Task: estimate the r2SCAN result for AgCu2SiSe4 (space group I-42m, #121).
Answer: Drude plasma energy ħΩ_p 2.33 eV, root-mean-square Fermi velocity 2.20 ×10⁵ m/s, ρ0 × λ 22.4 ×10⁻¹⁶ Ω m², minimum plasma energy ħω_p 2.14 eV, Drude plasma energy (maximum over directions) 2.41 eV and product of resistivity and electron mean free path along the most favourable axis 20.3 ×10⁻¹⁶ Ω m²

Q: What does PBEsol give for TiNiCuAl (space group P-6m2, #187) (remark: without LO-TO splitting)?
A: The highest phonon wavenumber at q = 0 (without LO–TO splitting) is 376 1/cm.

Q: What does HSE06 give for C incorporated on the O sublattice in Ge(SeO3)2 (space group P2_1/c, #14) (site 4e at 0.28 0.16 0.98)?
A: The transition level ε(4+/3+) measured from the VBM is 0.31 eV, the transition level ε(4+/3+) measured down from the CBM is 5.52 eV, the transition level ε(-/2-) measured from the VBM is 4.00 eV and the transition level ε(-/2-) measured down from the CBM is 1.83 eV.

Task: estimate the PBEsol+DMFT result for Ca6NiAs2 (space group P-62m, #189).
Answer: largest paramagnetic-state d-shell local moment at long times 0.022 Bohr magnetons and max. instantaneous d moment 0.882 Bohr magnetons

Q: What does r2SCAN give for CaAu6Zn6 (space group Immm, #71)?
A: The stiffness coefficient c11 is 153 GPa, the stiffness coefficient c12 is 82.0 GPa, the stiffness coefficient c13 is 76.7 GPa, the stiffness coefficient c22 is 202 GPa, the stiffness coefficient c23 is 91.9 GPa and the stiffness coefficient c33 is 141 GPa.

Q: What does r²SCAN+D3(BJ) give for HfRuI6 (space group P-31m) (+1.5% biaxial strain in the (0001) plane, other dimensions held)?
A: The lowest zone-centre optic mode frequency (negative when imaginary) is -48.09 1/cm.

Task: estimate the PBEsol result for NaTaN2 (space group I-42d, #122).
Answer: average electronic part of the relative permittivity 5.627, long-wavelength refractive index n∞ averaged over polarisation directions 2.372 and optical anisotropy Δn (ne − no) 0.187

Task: estimate the revTPSS result for CrFe3B2 (space group Fmm2, #42).
Answer: computed energy gap 0.00 eV

Q: What does PET-MAD-S 1.6+D3(BJ) (machine-learned potential) give for RuP3 (space group P-1, #2)?
A: The formation energy from the elements is -0.63 eV per atom.

Task: estimate the r2SCAN result for La2NiIr4Si3 (space group P-4m2, #115).
Answer: density of states at the Fermi energy including spin-orbit interaction 0.54 per eV per atom and cohesive energy including spin-orbit coupling 6.12 eV per atom

Q: What does r²SCAN with HSE06 band edges give for IrSbAs (space group P2_1/c, #14)?
A: The p-type Fermi-level pinning energy relative to the valence band maximum is -0.77 eV and the n-type Fermi-level limit below the conduction band edge is -0.29 eV.

Q: What does r2SCAN give for MgCu4Sn-type LaMgNi4?
A: The formation energy from the elements is -0.24 eV per atom.

Q: What does r²SCAN+U+rVV10 give for Li2FeI4 (space group P-42m, #111)?
A: The average spin moment ms per Fe site including the moments it induces is 4 Bohr magnetons.

Q: What does r2SCAN give for CsGaP (space group Immm, #71)?
A: The K0 is 16 GPa.

Q: What does r²SCAN with HSE06 band edges give for the H interstitial in β-zinc pyrophosphate (in the growth that favours it most)?
A: The formation energy in the +1 charge state with the Fermi level at the valence band maximum is -2.13 eV and the formation energy in the -1 charge state with the Fermi level at the valence band maximum is 5.73 eV.

Q: What does r2SCAN give for Cs2Sr2PBi (space group P4mm) (-1.5% biaxial strain in the (100) plane)?
A: The cell volume per atom is 43.6 Å³/atom.

In experiments on W0.5Mo0.5S2 (alloy, P63/mmc), the smallest direct gap is 1.85 eV (photoluminescence).
Q: What does PBEsol0 give for ordered W0.5Mo0.5S2 (space group P-6m2, #187)?
A: The computed direct gap Eg,dir is 2.672 eV.

Q: What does r²SCAN+U give for MnSc2SnO6 (space group R3)?
A: The B/G ratio is 2.40, the longitudinal wave velocity is 7.36 km s⁻¹, the speed of sound (transverse waves) is 3.81 km s⁻¹, the mean sound speed is 4.27 km s⁻¹, the Debye temperature is 557 K and the minimum lattice thermal conductivity κ_min is 1.6 W/(m K).

Task: estimate the r2SCAN result for Si incorporated on the Ga sublattice (site 1 of 3) in FeGa (space group R-3m, #166) (1 in 13).
Answer: average DOS within approximately ±0.4 eV of the Fermi level 0.446 states/eV per atom, spin polarization near EF -54.93 %, total spin magnetic moment of the cell 29.95 Bohr magnetons and maximum local spin moment 2.651 Bohr magnetons

Q: What does r2SCAN give for KAlSiO4 (space group I-4) (+1.2% biaxial strain in the (110) plane)?
A: The strain energy is 1.508 meV/atom and the average in-plane normal stress (+ tensile, − compressive) is 1.307 GPa.

Q: What does r2SCAN give for ZnCdSn2P2As2 (space group C2) (+2% uniaxial strain along [001])?
A: The strain energy is 1.824 meV/atom and the σ_uniaxial (tensile > 0) is 1.183 GPa.

Q: What does HSE06+SOC give for conduction-band electrons in tetradymite-type Bi2Te2Se (space group R-3m, #166)?
A: The Seebeck coefficient S at T = 900 K and doping concentration 1e+18 cm⁻³ is -34 μV/K, the Seebeck coefficient S at T = 900 K and doping concentration 1e+19 cm⁻³ is -98 μV/K and the Seebeck coefficient S at T = 900 K and doping concentration 1e+20 cm⁻³ is -120 μV/K.

Q: What does r2SCAN give for Zr3Se4 (space group C2/m)?
A: The energy above the convex hull is 55 meV/atom, the E_coh is 5.41 eV per atom and the crystal density is 6.12 g cm⁻³.

Task: estimate the PET-MAD-S 1.6 (machine-learned potential) result for ordered In0.75Al0.25N (space group P-43m, #215) (-1% biaxial strain in the (001) plane).
Answer: strain energy 1.561 meV/atom and average in-plane normal stress (+ tensile, − compressive) -1.812 GPa